Computed values

Compound, Space group, Case, Theory, Remark, Result, lab value
In2GaAl2As5, Imm2, -, GW (G0W0@PBEsol), -, calculated Eg (direct) 1.270 eV, -
hexagonal WMoS4, "P-6m2, #187", (0001)-plane biaxial strain: +3%, DFT (LDA), -, calculated Eg (direct) 1.192 eV, "unstrained Mo0.5W0.5S2 (alloy, 2H, P63/mmc): smallest direct gap 1.94 eV (80 K, reflectance spectroscopy)"
triclinic C2H8ClNOGe, "P-1, #2", constrained to the C2H8ClNOSi lattice, HSE06+D3(BJ), -, calculated Eg (direct) 5.529 eV, -
orthorhombic CsKCaBrI3, "Imm2, #44", -, HISS, -, calculated Eg (direct) 5.247 eV, -
trigonal ScAgTe2 (10-10) surface, "P-3m1, #164", 10.8 Å thick film, DFT-HSE06, -, calculated Eg (direct) 1.198 eV, -
LuSbI6, C2, +2% biaxial strain in the (001) plane, RS-DDH, -, calculated Eg (direct) 3.599 eV, -
Ag3ZrF7, R3m, -, BEEF-vdW, -, calculated Eg (direct) 1.825 eV, -
orthorhombic SO2Cl2, "Fdd2, #43", pressurized to 1 GPa, HSE06+D3, -, calculated Eg (direct) 5.929 eV, -
trigonal Mg3Cd3S4Se2, "P3m1, #156", -, r2SCAN0, -, calculated Eg (direct) 3.373 eV, -
tetragonal Ag2HgSiSe4, "I-42m, #121", -, DFT-HSE06, -, calculated Eg (direct) 0.989 eV, -
trigonal ZnS, "P3m1, #156", "-2.4% biaxial strain in (11-20), no Poisson relaxation", GLLB-SC, -, calculated Eg (direct) 3.877 eV, "unstrained ZnS (zincblende, F-43m): band gap 3.7 eV (300 K)"
orthorhombic TlO4Cl, "Pnma, #62", -, DFT-HSE06, -, calculated Eg (direct) 6.451 eV, -
PbCdO2, Pnma, at 8 GPa, DFT-HSE06, -, calculated Eg (direct) 2.241 eV, -
Ga2AlNP2, I-4m2, -3.6% biaxial strain in the (001) plane, DFT-HSE06, -, calculated Eg (direct) 1.178 eV, -
tetragonal AlAs, "P42/mnm, #136", -1.2% [110] uniaxial strain, DFT-HSE06, -, calculated Eg (direct) 2.171 eV, "unstrained AlAs (cubic, F-43m): smallest direct gap 2.95 eV"
monoclinic Cu2ZnGeSeSTe2, "Cm, #8", constrained to the Cu2ZnSiSeSTe2 lattice, TASK, -, calculated Eg (direct) 0.349 eV, -
monoclinic Rb2AuCuSe2, "C2/m, #12", -, DFT-r2SCAN, -, calculated Eg (direct) 1.734 eV, -
Bi3InS6, R3m, +4.5% biaxial strain in the (0001) plane, DD-RSH-CAM+SOC, -, calculated Eg (direct) 0.628 eV, -
BaGeP2, I-42d, -, DFT-HSE06, -, calculated Eg (direct) 1.453 eV, -
zinc-blende BeSe, "F-43m, #216", (111)-plane biaxial strain: +1.2%, GW (G0W0@HSE06), -, calculated Eg (direct) 5.862 eV, "unstrained BeSe (zincblende, F-43m): smallest direct gap 5.5 eV (direct gap at zone centre)"
tetragonal TlInCd2F4Cl2, "I4mm, #107", pressurized to 1 GPa, GW (G0W0@HSE06), -, calculated Eg (direct) 4.851 eV, -
trigonal Y2InGaC2O2, "P3m1, #156", -, DFT-r2SCAN, -, calculated Eg (direct) 1.744 eV, -
trigonal AlSnO3, "P-31m, #162", -, DFT-PBEsol, -, calculated Eg (direct) 1.974 eV, -
tetragonal BaAuP, "I41md, #109", -, vdW-DF2, doubtful: this method may have relaxed the cell to another structure than the given one, calculated Eg (direct) 0.434 eV, -
trigonal InGa2N3, "P3m1, #156", constrained to the InAl2N3 lattice, DFT-HSE06, -, calculated Eg (direct) 1.877 eV, -
orthorhombic AgSbS2, "Pnma, #62", pressurized to 3 GPa, M08-HX, -, calculated Eg (direct) 4.624 eV; optical transition energy (median) 7.198 eV, "AgSbS2 (miargyrite, monoclinic, Cc) at ambient pressure: band gap 1.72 eV (powder, diffuse reflectance spectroscopy)"
rhombohedral Ga2AlB2As5, "R3m, #160", -, DFT-HSE06, -, calculated Eg (direct) 0.839 eV, -
tetragonal CsCaH2F, "P4/mmm, #123", -, DFT (LDA), -, calculated Eg (direct) 2.681 eV, -
Cd4ZnS4Te, I-4m2, "(100) surface, 6.2 Å film", DFT-HSE06, -, calculated Eg (direct) 1.890 eV, -
BeHg4Se5, I-4, +1% biaxial strain in the (001) plane, PBE0, -, calculated Eg (direct) 1.149 eV, -
fluorite-type SiO2, Fm-3m, -, rev-vdW-DF2, -, calculated Eg (direct) 2.053 eV, "SiO2 (P42/mnm): optical gap 8.75 eV (single crystal, 290 K, optical absorption threshold)"
rhombohedral Bi3GaSe6, "R3m, #160", constrained to the Bi3InSe6 lattice, DD-r2SCANH+SOC, "doubtful: the k-points may have missed a band edge, or a crossing of bands", calculated Eg (direct) 0.426 eV, -